First-principles data

DFT (PBEsol) predicts that In₂GaN₃ [P3̄m1] has a lowest optical phonon frequency at Γ (imaginary shown as negative) of 106.7 1/cm. DFT (r2SCAN) predicts that molybdenum(IV) telluride (MoTe₂) [P6₃/mmc] has an electronic dielectric permittivity ε_el (r2SCAN meta-GGA) of 17.25. Experiment gives it an electronic permittivity of 20.3 (2H, in the basal plane, infrared reflectivity). DFT (r2SCAN) predicts that ScRh₂Cu [Fm3̄m] has a density of 9.04 g cm⁻³, an energy relative to the most stable decomposition products of 78 meV atom⁻¹, a cohesive energy (E_coh) of 5.21 eV/atom and a total DOS at the Fermi energy of 1.01 per eV per atom. hybrid DFT (HSE06) predicts that Ac₃BiSe₃ [R3c] has a computed minimum direct band gap of 1.13 eV. PBE0 predicts that CsSbAsF₇ [P1] has a computed minimum direct band gap of 6.82 eV and a density of 3.78 g cm⁻³. PBEsol with the coupling to phonons predicts that BaCa2Au4 [Immm] has a Sommerfeld constant γ of 8.03 mJ/(mol K²). r2SCAN+rVV10 gives a (0001)-oriented surface of PbAsO₃Cl [R3̄] a surface ionization potential (semilocal DFT) of 7.59 eV and a surface semilocal EA of 4.02 eV. DFT (r2SCAN) gives SmCoC₂ [Amm2] (remark: 4f moments left out) a total magnetic moment per atom of 0.00 Bohr magnetons per atom. DFT (PBEsol) predicts that B3 zinc monoxide has a bulk modulus of 145 GPa. Measurements on ZnO (wurtzite (B4), P63mc) find a bulk modulus of 136 GPa (powder, 300 K, high-pressure XRD). DFT (r2SCAN) predicts that La₂SbH₃ [P3̄m1] has a density of 5.99 g cm⁻³ and an energy relative to the most stable decomposition products of 20 meV atom⁻¹. DD-r2SCANH with spin-orbit coupling predicts that Ra(PF6)2 [P-4m2] has a DD-r2SCANH minimum direct gap minus fundamental gap of 0.00 eV. PBE+D3(BJ) predicts that a two-dimensional (2D) nanosheet of beta-indium(II) selenide (3-layer stack) has a cleavage energy E_cl of 0.30 J m⁻². DFT (PBEsol) predicts that YNiSb [F-43m] (+3.6% biaxial strain in the (001) plane) has a strain energy per atom of 34.68 meV atom⁻¹ and a mean in-plane normal stress in the tension-positive convention of 7.073 GPa. DFT (r2SCAN) predicts that CaIrGe₃ [I4mm] has a density of 7.67 g cm⁻³, an energy relative to the most stable decomposition products of 1 meV atom⁻¹, a cohesive energy (E_coh) of 4.70 eV/atom and a total DOS at the Fermi energy of 0.32 per eV per atom. G₀W₀@r2SCAN predicts that HgInAlS₄ [I4̄] has a computed minimum direct gap minus fundamental gap from G0W0, excluding exciton binding of 0.00 eV. DFT (r2SCAN) gives Cu2TiBr6 [P-3] a density of 4.44 g cm⁻³ and a cohesive energy (E_coh) of 3.16 eV/atom.